Calculated properties

When trigonal Sc2InN3 (#164) is calculated with DFT (PBEsol), the lattice constant a is 3.217 Å, the lattice constant c is 7.766 Å, the density is 5.889 g/cm³ and the mean distance to the nearest neighbour is 2.246 Å.
When tetragonal GaBAs2 (#115) is calculated with DFT (PBEsol), the lattice constant a is 3.655 Å, the lattice constant c is 5.383 Å, the density is 5.318 g/cm³, the mean distance to the nearest neighbour is 2.214 Å, the shortest distance from B to its first shell of neighbours is 2.151 Å and the longest distance from B to its first shell of neighbours is 2.151 Å.
When cubic boron monoarsenide (#216) (-0.8% biaxial strain in the (111) plane) is calculated with DFT (PBEsol), the lattice constant a is 4.746 Å, the density is 5.326 g/cm³, the mean distance to the nearest neighbour is 2.052 Å, the shortest distance from As to its first shell of neighbours is 2.052 Å, the longest distance from As to its first shell of neighbours is 2.063 Å and the strain normal to the (111) plane is 0.194 %. Experiment gives unstrained BAs (F-43m) a = 4.779 Å (powder, 300 K, X-ray diffraction). Experiment gives unstrained BAs (zincblende, F-43m) a density of 5.22 g/cm³ (300 K).
We ran DFT (r2SCAN) on hexagonal ordered Si0.5Ge0.5 (#187) and found that its lattice constant a is 3.906 Å, its lattice constant c is 6.451 Å, its density is 3.925 g/cm³, its mean distance to the nearest neighbour is 2.380 Å, its shortest distance from Si to its first shell of neighbours is 2.364 Å and its longest distance from Si to its first shell of neighbours is 2.396 Å.
When InTe (Fm-3m) (at 4 GPa) is calculated with DFT (PBEsol), the lattice constant a is 6.018 Å, the density is 7.388 g/cm³, the mean distance to the nearest neighbour is 3.009 Å, the shortest distance from In to its first shell of neighbours is 3.009 Å, the longest distance from In to its first shell of neighbours is 3.009 Å and the change in volume is -6.635 %. As measured, InTe (I4/mcm) at ambient pressure has a density of 6.29 g/cm³ (298 K). As measured, InTe (NaCl type, Fm-3m) has a = 6.154 Å (metastable, retained from high pressure, X-ray powder diffraction).
We ran DFT (PBEsol) on orthorhombic SrCaSn (#62) and found that its lattice constant a is 8.310 Å, its lattice constant b is 5.129 Å, its lattice constant c is 9.517 Å, its density is 4.035 g/cm³, its mean distance to the nearest neighbour is 3.255 Å and its mean distance from Sn to its 9 nearest neighbours is 3.412 Å. Experimentally, it has a = 8.421, b = 5.168, c = 9.685 Å (single crystal, single-crystal X-ray diffraction, on the paper's own axes).
When monoclinic NbWAsP3 (#8) (+2.4% biaxial strain in the (001) plane) is calculated with DFT (PBEsol), the lattice constant a is 9.002 Å, the lattice constant b is 3.299 Å, the lattice constant c is 7.465 Å, the density is 7.722 g/cm³, the mean distance to the nearest neighbour is 2.467 Å and the shortest distance from As to its first shell of neighbours is 2.609 Å.
When cubic Fe (elemental iron) (#225) is calculated with DFT (PBEsol) (remark: doubtful), the lattice constant a is 3.421 Å, the density is 9.263 g/cm³, the mean distance to the nearest neighbour is 2.419 Å and the shortest distance between two atoms is 2.419 Å. Measurements on Fe (Fm-3m) find a = 3.591 Å (γ, fcc, 295 K). Measurements on Fe (Im-3m) find a density of 7.8 g/cm³ (99.98% pure).
We ran DFT (PBEsol) on trigonal ordered AlP0.5As0.5 (#156) (+2.4% biaxial strain in the (11-20) plane) and found that its lattice constant a is 3.990 Å, its lattice constant c is 6.618 Å, its density is 2.966 g/cm³, its mean distance to the nearest neighbour is 2.420 Å, its shortest distance from P to its first shell of neighbours is 2.407 Å and its longest distance from P to its first shell of neighbours is 2.432 Å.
When zinc blende indium(III) phosphide (#216) (-1.5% biaxial strain in the (111) plane) is calculated with DFT (PBEsol), the lattice constant a is 5.834 Å, the density is 4.880 g/cm³, the mean distance to the nearest neighbour is 2.522 Å, the shortest distance from In to its first shell of neighbours is 2.522 Å, the longest distance from In to its first shell of neighbours is 2.538 Å and the strain normal to the (111) plane is 0.940 %. In experiments on unstrained InP (cubic -43m, F-43m), the density is 4787 kg/m³. In experiments on unstrained InP (zincblende, F-43m), a = 5.869 Å (table headed low temperature).
We ran DFT (r2SCAN) on Al3NP2 (P3m1) (+1.6% biaxial strain in the (11-20) plane) and found that its lattice constant a is 3.643 Å, its lattice constant c is 9.102 Å, its density is 2.526 g/cm³, its mean distance to the nearest neighbour is 2.134 Å, its shortest distance from N to its first shell of neighbours is 1.906 Å and its longest distance from N to its first shell of neighbours is 2.246 Å.
When Zn2STe (R3m) is calculated with DFT (PBEsol), the lattice constant a is 4.047 Å, the lattice constant c is 19.86 Å, the density is 5.137 g/cm³ and the mean distance to the nearest neighbour is 2.400 Å.